Zr2MgAl (Pmmm)
functional: r2SCAN
cell volume per atom: 20.5 A^3/atom

Ca₄Cd₂As₂BiSb (Cm)
functional: PET-OMAD-S+D3(BJ) (machine-learned potential)
cell volume per atom: 25.6 A^3/atom

K₄Ac₃NpTe₈ (R3̄m)
functional: r2SCAN+rVV10
cell volume per atom: 39.8 A^3/atom

Li₃Cu₃P₂Se₈ (I4̄3m)
functional: r2SCAN+rVV10
cell volume per atom: 21.1 A^3/atom

ScIn₃S₆ (I4₁md)
functional: r2SCAN+rVV10
cell volume per atom: 23.4 A^3/atom

chalcopyrite zinc tin nitride, at 5 GPa
functional: HSE06
cell volume per atom: 13.1 A^3/atom

M-Nb2O5 (I4/mmm), -2% uniaxial strain along [110]
functional: HSE06
cell volume per atom: 13.9 A^3/atom
measured: unstrained Nb2O5 (I4/mmm): volume = 14.29 Å³/atom (diffraction)

ZrMoSe₃Te (P3m1)
functional: rVV10
cell volume per atom: 24.6 A^3/atom